SrCdSe2O6 (P21/c, Z = 4, 273 K, diffraction) by measurement -> cell volume V 650.1 Å³, or 16.25 Å³ per atom
PbS (NaCl type, Fm-3m, 8 atoms per cell) by measurement -> cell volume V 208.6 Å³, or 26.08 Å³ per atom
CeRh2 (MgCu2 type, Fd-3m, Z = 8, from Ce-rich alloy) by measurement -> cell volume V 429.9 Å³, or 17.91 Å³ per atom
Ni3Sn (Fm-3m, 16 atoms per cell, diffraction) by measurement -> cell volume V 213.8 Å³, or 13.37 Å³ per atom
PuPd3 (Pm-3m, Z = 1, diffraction) by measurement -> cell volume V 69.17 Å³, or 17.29 Å³ per atom
TePb2O5 (C2/c, Z = 4, diffraction) by measurement -> cell volume V 469.1 Å³, or 14.66 Å³ per atom
Nd3Si2S8I (C2/c, Z = 4, diffraction) by measurement -> cell volume V 1315 Å³, or 23.49 Å³ per atom
FeGe2 (C16, I4/mcm, 12 atoms per cell) by measurement -> cell volume V 173 Å³, or 14.42 Å³ per atom
Nb2Mn4O9 (Nb2Mn4O9 type, P-3c1, 30 atoms per cell) by measurement -> cell volume V 353 Å³, or 11.77 Å³ per atom
YCrO3 (orthorhombic perovskite, Pnma, Z = 4, 300 K, Pnma setting, neutron powder diffraction) by measurement -> cell volume V 217.8 Å³, or 10.89 Å³ per atom
GaAs (zincblende, F-43m, 8 atoms per cell) by measurement -> cell volume V 180.7 Å³, or 22.59 Å³ per atom
CeNiAsO (tetragonal 1111 (ZrCuSiAs type), P4/nmm, 8 atoms per cell, 300 K, neutron powder diffraction) by measurement -> cell volume V 133.8 Å³, or 16.72 Å³ per atom